First-principles data

## CaMg30NiO32 [P4/mmm]
r²SCAN+U results
energy above hull: 17 meV/atom
density: 3.68 g/cm³

## ordered Hf0.5Zr0.5O2 [Pc], yttrium–aluminum complex (YHf–AlZr), atomically ordered alloy
hybrid DFT (HSE06) results
remark: the host may rearrange around Al_Zr–Y_Hf(+1); the host may rearrange around Al_Zr(+1); the host may rearrange around Y_Hf(+1)
binding energy (positive if they attract) (Fermi level at the host's own trapped hole's level): 1.23 eV

## HfAuAl [F-43m], neutral hafnium antisite on the aluminum site (HfAl), periodic cell with 48 atoms
DFT (PBEsol) results
net spin moment of the cell: 1 μB
largest spin moment on one atom: 0.353 μB

## NiAs-type palladium monotelluride
DFT (r2SCAN) results
mean Bader charge (Pd): -0.11 e
mean Bader charge (Te): 0.11 e

## barium carbonate [R3m], mobile electrons
HSE06+SOC results
highest power factor over relaxation time (300 K): 6.8 ×10¹⁰ W/(m K² s)
highest power factor over relaxation time (600 K): 15 ×10¹⁰ W/(m K² s)
highest power factor over relaxation time (900 K): 25 ×10¹⁰ W/(m K² s)

## 3R beta-CuCNS, (10-10) biaxial strain, ε = -3%
hybrid DFT (HSE06) results
lattice constant c: 15.93 Å
density: 2.869 g/cm³
mean distance to the nearest neighbour: 1.467 Å
shortest distance from C to its first shell of neighbours: 1.158 Å
longest distance from C to its first shell of neighbours: 1.158 Å
experimental value: unstrained CuCNS (3-layer polytype, R3m): a = 3.857, c = 16.449 Å (powder X-ray diffraction); unstrained CuCNS (phase not stated): density = 2.85 g/cm³ (288 to 298 K)

## 2H-silicon carbide, +1.5% [1-100]/[0001] shear strain
DFT (PBEsol) results
lowest optical phonon at the zone centre (negative if imaginary): 253.2 cm⁻¹
mean lattice thermal conductivity at 300 K: 489.5 W/(m K)
lattice thermal conductivity across the c axis at 300 K: 510.4 W/(m K)
lattice thermal conductivity along the c axis at 300 K: 447.6 W/(m K)
mean lattice thermal conductivity at 300 K with a single isotope of each element: 553.5 W/(m K)
experimental value: SiC (6H, P63mc): thermal conductivity = 4.9 W/(cm K) (single crystal, in the basal plane, 300 K, n-type, N impurity 1e17 per cm3, longitudinal heat flow); unstrained SiC (6H, P63mc): thermal conductivity = 273 W/(m K) (single crystal, along c, 300 K, semi-insulating); unstrained SiC (hexagonal (4H/6H)): thermal conductivity = 500 W/(m K)

## NaNd3GeS7 [P63]
DFT (r2SCAN) results
strongest Raman line: 363 cm-1
strongest Raman line percent of area: 41
strongest Raman line efficiency: 1100 ×10⁻⁹ per cm per sr
total Raman efficiency: 2800 ×10⁻⁹ per cm per sr
mean electronic permittivity: 6.48

## Sc4FeAg3 [P4/mmm]
r²SCAN+SOC results
spin magnetisation: 0.09 T

## Ba3AlO4F [I4/mcm]
hybrid DFT (HSE06) results
lowest optical phonon at the zone centre (negative if imaginary): 25.00 cm⁻¹

## CuHg2InS4 [Pmn21]
hybrid DFT (HSE06) results
lattice thermal conductivity in its best direction at 300 K by the Boltzmann equation in HSE06: 1.91 W/(m K)

## face-centered cubic Au(100) covered by trigonal Ta2C(01-11)
r²SCAN+rVV10 results
work of separation: 3.26 J/m²
shortest distance across: 2.26 Å
contact potential: -0.701 eV

## cubic KZnF3(100) covered by rutile-type IrO2(110)
r²SCAN+rVV10 results
shortest distance across: 1.92 Å
interface dipole: 0.905 eV

## Y2OBr2 [C2/m], atomically thin sheet, 2-layer stack
rVV10 results
cleavage energy: 0.29 J/m²

## Hf3RuZn2 [P4/mmm], 99Ru nuclear gamma resonance (NGR) spectrum
DFT (r2SCAN) results
isomer shift against Ru metal (Ru): -0.01 mm/s
quadrupole coupling (Ru): -0.22 mm/s
field gradient Vzz (Ru): -2.78 ×10²¹ V/m²
field gradient's asymmetry (Ru): 0.00

## germanium(IV) sulfide [I-42d], ε_[110] = +1.2%, uniaxial
MACE-MPA-0 (machine-learned potential) results
lowest optical phonon at the zone centre (negative if imaginary): 83.96 cm⁻¹

## Gd3BiRu4O14 [R-3m]
DFT (r2SCAN) results
electron density of states mass: 2.3 m_e
effective density of conduction states at 300 K: 8.6e+19 per cm³
distance to the next conduction band of its spin: 0.09 eV
hole mass: 5.3 m_e
hole density of states mass: 5.0 m_e
effective density of valence states at 300 K: 2.8e+20 per cm³

## amorphous Zr83Ba17 oxide
r²SCAN+rVV10 results
remark: a learned potential made the glass
harmonic heat capacity (500 K): 0.497 J/(g K)
harmonic heat capacity (600 K): 0.512 J/(g K)

## SrCaRhGa [R3m]
r²SCAN+rVV10 results
calculated band gap: 0.00 eV

## cubic AlAs(110)/tetragonal CdSiAs2(110) interface
hybrid DFT (HSE06) results
remark: not checked against measurements
valence offset (film less substrate): -0.35 eV
conduction offset (film less substrate): 0.17 eV

## ordered Hf0.25Zr0.5Ti0.25O2 [C222], (010) biaxial strain, ε = -1.5%
DFT (PBEsol) results
longest distance from O to its first shell of neighbours: 2.185 Å
strain normal to the (010) plane: 2.122 %

## L12 Pd3Sn
DFT (r2SCAN) results
absorption of a small sphere in water (400 to 700 nm): 13 μm²/μm³
absorption of a small sphere in water (700 to 1350 nm): 2.4 μm²/μm³

## ZnInAsTe [R3m], N on Te's site
r²SCAN+rVV10 with HSE06 band edges results
transition level above valence band (0/-1): 0.04 eV
transition level below conduction band (0/-1): 0.98 eV

## Na2Tl2Cl7 [C2/m]
r²SCAN+rVV10 results
volume: 30.5 Å³ per atom